formula  symmetry  case  method  remark  result  experiment
Zn5BeTe6  #156  -  PBEsol  -  formation energy -0.37 eV/atom  -
a-SiC:H (36 at.% Si, 44 at.% C and 20 at.% H, 2.317 g/cm3)  -  -  r2SCAN+rVV10  a learned potential made the glass; this method failed its lab check; its conductivities tend to be low  κ_AF at 300 K 0.988 W/(m·K); thermal diffusivity at 300 K 0.520 mm²/s  -
CoPtF6  P-31c  at 300 K  r2SCAN+U  -  frequency below which phonons contribute 50% of κ_L 55 cm-1; frequency below which phonons contribute 90% of κ_L 155 cm-1  -
Ga3In3As4P2  #156  -  PBEsol  -  lowest optical phonon frequency at Γ (imaginary shown as negative) 31.58 cm-1; lattice thermal conductivity (κ_xx + κ_yy + κ_zz)/3 at 300 K 13.66 W/(m·K); κ_ph(300 K) perpendicular to the c axis 15.70 W/(m·K); directionally averaged lattice thermal conductivity at 300 K without isotope scattering 13.76 W/(m·K)  -
K2LiAlP2  Ibam  -  r²SCAN  -  C44 14.8 GPa; C55 29.9 GPa; C66 15.7 GPa  -
orthorhombic CuGeO3  Pmma  -1.5% uniaxial strain along [010]  r2SCAN+D3(BJ)  not the ground state  net magnetic moment μ 0.20 Bohr magnetons per atom  -
PtCaAs2  #10  -  r²SCAN  -  C_abs/V of a small sphere in water (400–700 nm) 12 μm²/μm³; C_abs/V of a small sphere in water (700–1350 nm) 3.2 μm²/μm³  -
Li12Na2KRbSi4O16  #87  -  r²SCAN  -  cell volume per atom 10.5 A^3/atom  -
TaRb3S4  #62  at 300 kelvin  r2SCAN+rVV10  -  lattice contribution to the thermal conductivity 0.33 W/(m·K); lattice thermal conductivity κ_pure of isotopically pure material 0.33 W/(m·K); lattice thermal conductivity of a polycrystal with 100 nm grains 0.31 W/(m·K); phononic thermal diffusivity 0.27 mm²/s; C_V per unit volume 1.23 MJ/(m³ K); C_v-weighted anharmonic phonon linewidth as % of frequency 6.9  -
Cu6PdNiRu2Co4  #38  -  MACE-MPA-0 (machine-learned potential)  -  incompressibility 158 GPa  -
Pt2Sn3S10  #164  neutral native tin interstitial, simulation box of 45 atoms  rev-vdW-DF2  doubtful  M_tot per cell 0.003 μ_B  -
InAgTe2  #115  electrons in the conduction band  r2SCAN with spin–orbit coupling  The undoped crystal's own electrons and holes change the coefficient by 10 μV/K or more up to 10¹⁸ per cm³ at 600 K and up to 10¹⁹ at 900 K, and the second set's often at heavier doping and lower temperature too. Those values hang on the gap, and on giving electrons and holes the same relaxation time. r2SCAN usually makes a gap too narrow. HSE06 gives these bands a gap of 0.45 eV  peak relaxation-time-normalized power factor at 300 K 3.4 ×10¹⁰ W/(m K² s); peak relaxation-time-normalized power factor at 600 K 12 ×10¹⁰ W/(m K² s); peak relaxation-time-normalized power factor at 900 K 25 ×10¹⁰ W/(m K² s)  -
MnNiF6  #148  -  r2SCAN+U  -  distance between the nearest manganese and fluorine atoms 1.82 Å; distance between the nearest nickel and fluorine atoms 1.99 Å  -
ScAl7N8  Cm  self-trapped electron  r²SCAN  no self-trapped carrier was found  energy gain upon self-trapping 0.00 eV  -
C12H21N2NaS  #2  -  r2SCAN+rVV10  -  electron effective mass along [101] 11 m_e; electron effective mass along a direction 30° from [100] 42 m_e  -
Al7S10  #155  p-type transport  r2SCAN with spin–orbit coupling  -  thermoelectric power at 300 K and a carrier density of 1e+18 cm⁻³ 698 μV/K; thermoelectric power at 300 K and a carrier density of 1e+19 cm⁻³ 500 μV/K; thermoelectric power at 300 K and a carrier density of 1e+20 cm⁻³ 300 μV/K; thermoelectric power at 300 K and a carrier density of 1e+21 cm⁻³ 87 μV/K  -
Na3As  #225  -  r²SCAN  -  average QTAIM atomic volume of Na 10.7 Å^3; average QTAIM atomic volume of As 56.6 Å^3  -
Pt2IrRuLa6  #146  -  r²SCAN  -  formation energy -0.76 eV/atom  -
PdFe5  #164  double counting: fixed, bands: pbesol, kelvin: 600  PBEsol+DMFT at 600 K with a fixed double counting, paramagnetic  -  DMFT-calculated electronic gap of the paramagnet 0.0 eV; maximum single-axis long-lived local moment of the paramagnetic phase from DMFT 2.39 μ_B; maximum instantaneous local moment along a single axis (DMFT) 2.68 μ_B  -
half-Heusler BiPtSc  -  -  r²SCAN  -  incompressibility 110 GPa  -
GaCd2CuSe4  #121  -  r2SCAN+rVV10  -  3d orbital population per Cu atom (occupied states) 9.8; occupied Cu 3d band centre relative to the VBM -1.38 eV; 4d orbital population per Cd atom (occupied states) 10; occupied Cd 4d band centre relative to the VBM -8.61 eV; 4s orbital population per Ga atom (occupied states) 1.0; occupied Ga 4s band centre relative to the VBM -7.87 eV  -
C7H17Cl3NOTa  #2  -  r2SCAN+rVV10  -  density-of-states mass of conduction electrons 8.8 m_e; effective density of states in the conduction band at 300 K 6.6e+20 cm^-3; energy separation to the next conduction band 0.03 eV; hole mass 7.3 m_e; density of states effective mass of holes 8.4 m_e; effective density of states in the valence band at 300 K 6.1e+20 cm^-3  -
Ni2RuGa3  P4/mmm  -  r²SCAN  -  interband ε_2 at 3 eV 8.9; interband ε_2 at 5 eV 9.9  -
PdGa5 deposited on cadmium selenide (10-10)  -  -  r2SCAN with HSE06 band edges  this method failed its lab check  n-type barrier height -0.08 eV; p-type barrier height 1.50 eV  -
Be16Te7SeS8  #82  -  r2SCANh  -  net magnetic moment μ 0.00 Bohr magnetons per atom  -
AlInSe2  #2  -  PET-OMat-S (machine-learned potential)  -  cell volume per atom 29.4 A^3/atom  -
BaHOBr  #186  -  PBEsol  -  lowest optical phonon frequency at Γ (imaginary shown as negative) 19.47 cm-1  -
spinel Sc2MgS4  -  -  QSGW  -  calculated bandgap 3.76 eV  band gap 3.0 eV (powder, 300 K, optical)
ScRbGeBr6  #149  -  r2SCAN+rVV10  -  formation energy -1.50 eV/atom  -
Mo3W  #10  -  r²SCAN  -  phonon energy ħω below which 50% of the resistivity ρ(77 K) arises 22 meV  -
V2Ba3O7  #139  -  r2SCAN+U  has imaginary modes  most negative phonon frequency -96 cm-1; maximum phonon frequency 706 cm-1; highest zone-center longitudinal optical phonon frequency 657 cm-1  -
SrRh6SiP3  P-6m2  -  r²SCAN  -  unscreened free-carrier plasma energy ħω_p 3.25 eV; minimum unscreened plasma energy over polarizations 3.16 eV; lowest plasmon frequency 18.58 eV; solar energy absorption of an opaque layer 47 %; daylight transmission at 10 nm thickness 22 %; width of the hyperbolic region 0.00 eV  -